{"compound": "triclinic ordered MoNI₀.₅Cl₂.₅", "space_group": "P1̄", "method": "hybrid DFT (HSE06)", "computed direct gap E_g^dir [eV]": 1.73}
{"compound": "monoclinic Br2 I1 Zr1", "space_group": "C2/m", "method": "HSEsol", "computed direct gap E_g^dir [eV]": 1.37, "density [g/cm3]": 4.70, "energy relative to the most stable decomposition products [meV atom⁻¹]": 34}
{"compound": "tetragonal Pb1 Si1 Te4 Tl2", "space_group": "I4̄2m", "method": "hybrid DFT (HSE06)", "computed direct gap E_g^dir [eV]": 1.18}
{"compound": "rhombohedral Co1 F6 Gd1", "space_group": "R3̄", "method": "DFT (r2SCAN)", "computed direct gap E_g^dir [eV]": 2.63}
{"compound": "hexagonal Bi1 Cl6 Y1", "space_group": "P6̄", "method": "hybrid DFT (HSE06)", "computed direct gap E_g^dir [eV]": 4.41}
{"compound": "monoclinic O2 Pb1 Rb1 Tl1", "space_group": "P2₁/c", "method": "hybrid DFT (HSE06)", "computed direct gap E_g^dir [eV]": 2.16}
{"compound": "monoclinic Br4 Cu1 K1 Rb1", "space_group": "P2₁", "method": "r²SCAN+rVV10", "computed direct gap E_g^dir [eV]": 1.08}
{"compound": "hexagonal As3 Cs2 K1 Zn3", "space_group": "P6̄2m", "method": "hybrid DFT (HSE06)", "computed direct gap E_g^dir [eV]": 1.18}
{"compound": "monoclinic Cu1 F1 H1 O1", "space_group": "P2₁/c", "method": "hybrid DFT (HSE06)", "computed direct gap E_g^dir [eV]": 4.28}
{"compound": "ceria (CeO₂)", "method": "hybrid DFT (HSE06)", "computed direct gap E_g^dir [eV]": 3.67, "computed electronic band gap E_g with SOC included [eV]": 3.46, "measured": "smallest direct gap = 3.27 eV (cubic fluorite, powder, UV-vis absorption), band gap = 3.2 eV (approximate value)"}
{"compound": "PCl3", "space_group": "Pnma", "method": "r²SCAN+rVV10", "computed direct gap E_g^dir [eV]": 4.15}
{"compound": "rhombohedral Ba11 F4 Te9", "space_group": "R3̄m", "method": "hybrid DFT (HSE06)", "computed direct gap E_g^dir [eV]": 2.68}
{"compound": "trigonal As2 Ge1 Li2 Mg4", "space_group": "P3̄m1", "method": "hybrid DFT (HSE06)", "computed direct gap E_g^dir [eV]": 1.61}
{"compound": "tetragonal Al1 K1 O2", "space_group": "I4̄2d", "method": "hybrid DFT (HSE06)", "computed direct gap E_g^dir [eV]": 5.75, "density [g/cm3]": 2.81}
{"compound": "orthorhombic Ba1 Fe2 O3", "space_group": "Imm2", "method": "r²SCAN+U", "computed direct gap E_g^dir [eV]": 1.95}
{"compound": "rhombohedral O2 Rb1 Sc1", "space_group": "R3̄m", "method": "hybrid DFT (HSE06)", "computed direct gap E_g^dir [eV]": 5.32, "density [g/cm3]": 4.61}